Compound; Space group; Case; experiment; Method; Remark; Result
Ag₂SnSe₃; Imm2; chromium incorporated on the tin sublattice, under the most favorable growth conditions for the defect; -; r2SCAN+rVV10 with HSE06 band edges; -; formation energy with Fermi level in mid gap 1.32 eV
Cu₂Au₄ZnIn; R3̄m; -; -; DFT-r2SCAN; -; volume 16.0 Å³/atom
LaRhPdAl₂; P4/nmm; -; -; DFT-r2SCAN; -; "reflectance (450 nm) 47 %; reflectance (550 nm) 57 %; reflectance (633 nm) 57 %; reflectance (650 nm) 57 %"
Ta₆PtSn; Pm3̄; -; -; DFT-r2SCAN; -; "unscreened plasma energy of free electrons 2.98 eV; lowest plasmon 20.80 eV; plasmonic quality −ε1/ε2 at 633 nm 0.07; sunlight absorbed by an opaque piece 39 %; daylight through a 10 nm film 14 %; mean interband ε2 from 800 to 2500 nm 41"
AgNbS₂; P6₃/mmc; -; -; DFT-r2SCAN; -; "interband ε2 (3 eV) 8.4; interband ε2 (5 eV) 14"
double perovskite La₂MgPtO₆; -; temp. 300 K; -; DFT-r2SCAN; -; "lattice thermal conductivity 5.0 W/(m K); isotopically pure lattice thermal conductivity 5.1 W/(m K); lattice thermal conductivity in 100 nm grains 3.2 W/(m K); lattice thermal diffusivity 1.9 mm²/s; isochoric heat capacity 2.64 MJ/(m³ K); heat capacity weighted anharmonic linewidth percent of frequency 2.2"
Cd₄B₆O₁₃; I4̄3m; -; -; DFT-HSE06; -; calculated least direct gap 4.31 eV
MgMo₂O₄; Fd3̄m; double counting: following, bands: r2scan, kelvin: 600, wavelength: 633; -; r2SCAN+DMFT at 600 K with no U on the anions; as a metal, which may be false; "gap of the paramagnet in DMFT's optics 0.0 eV; reflectance at 633 nm by DMFT 30 %; absorption coefficient at 633 nm by DMFT 23.2 per μm; weight of the conductivity under 0.5 eV by DMFT, as a share of the bands' 74 %; solar absorptance of a metal's flat surface by DMFT 56 %; daylight transmittance of a metal's 10 nm film by DMFT 84 %"
KBH₄; P4₂/nmc; hydrogen vacancy defect; -; r2SCAN with HSE06 band edges; -; "transition level above valence band (+1/0) 3.25 eV; transition level below conduction band (+1/0) 4.15 eV; transition level above valence band (0/-1) 6.24 eV; transition level below conduction band (0/-1) 1.17 eV"
Sr₂GaAsN; P2₁/m; -; -; DFT-r2SCAN; -; "mean Bader charge (Sr) 1.41 e; mean Bader charge (Ga) 0.34 e; mean Bader charge (As) -1.36 e; mean Bader charge (N) -1.81 e"
Sr₂LaV₃O₉; C2/m; -; -; r2SCAN+U shifted to the HSE06 gap; -; "refractive index at 589 nm (at 8° from a) 1.46; refractive index at 589 nm (along b) 3.13; refractive index at 589 nm (nearly perpendicular to the ab plane) 4.55"
SrPtAs; P6₃/mmc; -; Debye temperature = 241 K (calorimetric, low-temperature heat capacity); DFT-r2SCAN; metallic, and in good metals electrons carry most of the heat; "electronic thermal conductivity by Wiedemann Franz at 300 K 15 W/(m K); bulk over shear modulus 2.37; longitudinal sound speed 3.90 km/s; transverse sound speed 2.03 km/s; mean sound speed 2.27 km/s; Debye temperature 235 K; minimum lattice thermal conductivity 0.54 W/(m K)"